Calculated properties

According to evGW0@r2SCAN, cubic BaSnO3 (Pm-3m, cubic) has a theoretical bandgap energy of 3.02 eV. Experimentally, it has a band gap of 3.1 eV (perovskite).
According to PBE0, spinel CdFe2O4 (Fd-3m) has a theoretical bandgap energy of 4.17 eV. Experiment gives it a band gap of 2.3 eV (n-type).
According to MGGAC, chalcopyrite ZnSnP2 (I-42d, tetragonal) has a theoretical bandgap energy of 1.96 eV. When it is measured, the band gap is 1.45 eV (298 K).
At the hybrid DFT (HSE06) level, Rb2La2PuO6 (C2/m, monoclinic) shows a theoretical bandgap energy of 3.25 eV.
At the hybrid DFT (HSE06) level, Tl2SeBr2Cl4 (I4/m) shows a theoretical bandgap energy of 2.63 eV.
At the DFT (LDA) level, PdPtNi3GeSi3 (Pm, monoclinic) shows a theoretical bandgap energy of 0.00 eV.
According to hybrid DFT (HSE06), Tl2HgUBr8 (P2/m, monoclinic) has a theoretical bandgap energy of 2.76 eV.
At the HISS level, Zr3S2Se4 (P-3m1, trigonal) (-1% biaxial strain parallel to (0001)) shows a theoretical bandgap energy of 1.09 eV.
At the hybrid DFT (HSE06) level, VF4 (Pnnm) shows a theoretical bandgap energy of 3.40 eV.
According to hybrid DFT (HSE06), Zn7CoTe8 (P-4m2, tetragonal) has a theoretical bandgap energy of 2.10 eV.
At the hybrid DFT (HSE06) level, the (110) surface of TiIrCoAl (P4mm) (4.3 Å film) shows a theoretical bandgap energy of 0.00 eV.
According to rev-vdW-DF2, SnSe2 (R-3m, rhombohedral) (at the lattice parameters of SnS2) (remark: doubtful: the gap is so narrow that the bands may be crossed or inverted) has a theoretical bandgap energy of 0.12 eV. Experiment gives unstrained SnSe2 (P-3m1) a band gap of 1.05 eV (approximate value).
According to DFT-PBE, rocksalt YbTe has a theoretical bandgap energy of 0.00 eV. Experiment gives it a band gap of 1.75 eV (upper end of a quoted experimental range).
According to hybrid DFT (HSE06), MgTe (F-43m, cubic) has a theoretical bandgap energy of 3.33 eV. As measured, it has a band gap of 3.67 eV (2 K).
At the DFT (r2SCAN) level, La3BiO3 (C2/m, monoclinic) shows a theoretical bandgap energy of 0.83 eV.
At the DFT (r2SCAN) level, ScVFe (Imma, orthorhombic) shows a theoretical bandgap energy of 0.00 eV.